Compound; Space group; System; Method; Remark; Cell volume per atom [Å^3/atom]; measured
In4SnSb; P4mm, #99; -; DFT (r2SCAN); -; 27.8; -
ScBi2AlGaN5; Cm, #8; -; hybrid DFT (HSE06); -; 14.8; -
C10H10Br2O6; Cc, #9; -; r2SCAN+rVV10; -; 10.8; -
K3PuO4(OH)2·2H2O; P2_1/c, #14; -; r2SCAN+U; -; 12.1; -
MnTe5; Cmmm, #65; -; DFT (r2SCAN); not the ground state; 32.0; -
Pb3Hg2SeTe4; R-3m, #166; -; SCAN; -; 30.4; -
CuAuInAlTe4; I-4, #82; -; DFT (r2SCAN); -; 30.1; -
RbGdSe2; R-3m, #166; -; r2SCAN+rVV10; -; 30.8; volume 30.84 Å³/atom (153 K, diffraction)
AlHfIr2; Fm-3m; -; rev-vdW-DF2; -; 15.7; -
NaBO2; Cmc2_1, #36; -; DFT (r2SCAN); -; 12.9; NaBO2 (R-3c): volume 11.08 Å³/atom (diffraction)
Ti2As; I4/mmm, #139; -; DFT (r2SCAN); -; 15.9; -
Mg5Ag; P4/mmm, #123; -; DFT (r2SCAN); -; 21.0; -
Tm2Mn12P7; P-6, #174; -; DFT (r2SCAN); -; 13.8; -
CaIrAl2; Pnma, #62; -; DFT (r2SCAN); -; 19.0; -
SrO; P4/nmm, #129; -; rVV10; -; 17.2; SrO (Fm-3m): volume 17.19 Å³/atom (298 K, diffraction)
CaF2-type NiSi2; -; (110)-plane biaxial strain: -0.75%; CHGNet 0.3.0 (machine-learned potential); -; 13.1; unstrained NiSi2 (Fm-3m): volume 13.17 Å³/atom (diffraction)
Sc4CS3; P2/c, #13; -; DFT (r2SCAN); -; 16.6; -
HfSn3O8; P2/m; -; r2SCAN+D3(BJ); -; 12.1; -
BaPd4Ga6; P-6m2, #187; -; DFT (r2SCAN); -; 17.9; -
CsGaP2; P2_1, #4; -; DFT (r2SCAN); -; 27.9; -
LaBiSe; P4/nmm, #129; -; DFT (r2SCAN); -; 29.8; -
Ba4In2N; I4_1/amd, #141; -; DFT (r2SCAN); -; 34.6; -
Cs5Au4At; I4/m, #87; -; DFT (r2SCAN); -; 51.4; -
Hf5Zr3N8; P2/m; -1.5% biaxial strain in the (001) plane; DFT (r2SCAN); -; 11.5; -